Simulation summary

1. Cs4CoO2I in No. 65: DFT (r2SCAN) largest atomic moment 1.69 μB, magnetisation 0.00 T, lead of parallel spins over the best other order -1 meV per magnetic atom
2. CsCoO2 in No. 122: hybrid DFT (HSE06) largest atomic moment 2.83 μB, magnetisation 0.00 T, lead of parallel spins over the best other order -218 meV per magnetic atom; vs observed: CsCoO2 (Cmce): ordered moment = 2.628 μB (for Co, 300 K, neutron powder diffraction)
3. CuMnTeI in No. 24: DFT (r2SCAN) largest atomic moment 4.33 μB, magnetisation 0.00 T, lead of parallel spins over the best other order -57 meV per magnetic atom
4. Ta2VRu3 in P2/m: DFT (PBE) largest atomic moment 1.00 μB, magnetisation 0.16 T, size of the spin polarisation at Fermi level 9 %, lead of parallel spins over the best other order 0.6 meV per magnetic atom
5. Gd2CBr in No. 194: DFT (r2SCAN) largest atomic moment 7.05 μB, magnetisation 1.99 T, size of the spin polarisation at Fermi level 30 %, lead of parallel spins over the best other order 10 meV per magnetic atom
6. FeBe4Al in No. 216: DFT (r2SCAN) largest atomic moment 1.81 μB, magnetisation 0.00 T, size of the spin polarisation at Fermi level 0.0 %, lead of parallel spins over the best other order -121 meV per magnetic atom
7. FeTiNbO6 in No. 33: r2SCAN+U largest atomic moment 3.93 μB, magnetisation 0.00 T, lead of parallel spins over the best other order -0.8 meV per magnetic atom
8. cobalt tetrafluoride in No. 64: r2SCAN+U largest atomic moment 3.28 μB, magnetisation 0.94 T
9. Co2(PO4)(OH) in Pnnm: r2SCAN+U largest atomic moment 2.60 μB, magnetisation 0.00 T, lead of parallel spins over the best other order -14 meV per magnetic atom
10. Co2FeO4 in R-3m: DFT (r2SCAN) largest atomic moment 3.51 μB, magnetisation 0.00 T, lead of parallel spins over the best other order -245 meV per magnetic atom; vs observed: Co2FeO4 (spinel, Fd-3m): saturation moment per atom = 0.143 μB
11. lithium titanium disulfide in No. 227: DFT (PBE) largest atomic moment 0.17 μB, magnetisation 0.04 T, size of the spin polarisation at Fermi level 6 %, lead of parallel spins over the best other order 1 meV per magnetic atom
12. LiOsWO6 in No. 102: DFT (r2SCAN) largest atomic moment 1.17 μB, magnetisation 0.00 T, lead of parallel spins over the best other order -138.2 meV per magnetic atom
13. AgTcCl6 in Pc: r2SCAN+rVV10 largest atomic moment 1.77 μB, magnetisation 0.13 T, size of the spin polarisation at Fermi level 100 %, lead of parallel spins over the best other order 17.4 meV per magnetic atom
14. CoMn2WO6 in No. 146: r2SCAN+U largest atomic moment 4.17 μB, magnetisation 0.00 T, lead of parallel spins over the best other order -28 meV per magnetic atom
15. CsCuF5 in No. 36: DFT (r2SCAN) largest atomic moment 0.49 μB, magnetisation 0.10 T, lead of parallel spins over the best other order 0.0 meV per magnetic atom
16. Sr3V2W2O12 in P4/mmm: r2SCAN+U largest atomic moment 1.13 μB, magnetisation 0.04 T, size of the spin polarisation at Fermi level 4 %, lead of parallel spins over the best other order -7 meV per magnetic atom